Computed values

Task: estimate the GGA-PBEsol result for F6NaSb (Fm-3m, #225) (uniaxial [111] strain of +3%, laterally clamped) (remark: doubtful).
Answer: hole effective mass (harmonic mean over directions) 5.572 m_e

Q: What does DFT-LDA give for AlCu2Ru (F-43m, #216) (same cell size and shape as NiCu2Al)?
A: The mean carrier speed at the Fermi energy is 5.618 10⁵ m/s.

Task: estimate the GGA-PBE result for Li2S2Tl (I4/mmm, #139).
Answer: formation energy from the elements -0.7 eV per atom

Task: estimate the r²SCAN+U result for Lu2MnFeO6 (P21/c).
Answer: volume 11 Å^3/atom

Q: What does r2SCAN meta-GGA give for AgScSe2 (R3m, #160)?
A: The volume is 24 Å^3/atom.

Task: estimate the GGA-PBE result for C40 NbSi2 (P6422, #181).
Answer: K0 175 GPa
Experimentally, NbSi2 (P6422) has a bulk modulus of 191.5 GPa (single crystal, resonant ultrasound spectroscopy).

Task: estimate the PBEsol with the coupling to phonons result for Ru2HfAl (Fm-3m).
Answer: Sommerfeld coefficient 11.84 mJ/(mol K²)

Q: What does GGA-PBEsol give for AlO4P (I-4, #82) (at a pressure of 8 GPa)?
A: The lowest zone-center optical phonon frequency (negative if imaginary) is 192.4 cm^-1, the mean phonon thermal conductivity κph at a temperature of 300 K is 12.55 W/m·K, the κ_lat ⊥ c at 300 K is 11.62 W/m·K, the κph ∥ c at 300 K is 14.40 W/m·K and the average lattice thermal conductivity of the isotopically pure crystal at 300 K is 12.56 W/m·K.

Task: estimate the GGA-PBEsol result for PbSe2 (P42/mnm, #136) (remark: without LO-TO splitting).
Answer: highest phonon wavenumber at q = 0 (without LO–TO splitting) 164 cm^-1

Task: estimate the rSCAN result for HgPZn (F-43m, #216).
Answer: density of states within about 0.2 eV of the Fermi energy 0.544 states/eV per atom and mean carrier speed at the Fermi energy 7.016 10⁵ m/s

Q: What does r2SCAN meta-GGA give for orthorhombic BaH2?
A: The calculated Eg is 3.3 eV.

Task: estimate the GGA-PBEsol result for AlRuTi2 (P3m1, #156).
Answer: lowest zone-center optical phonon frequency (negative if imaginary) 97.53 cm^-1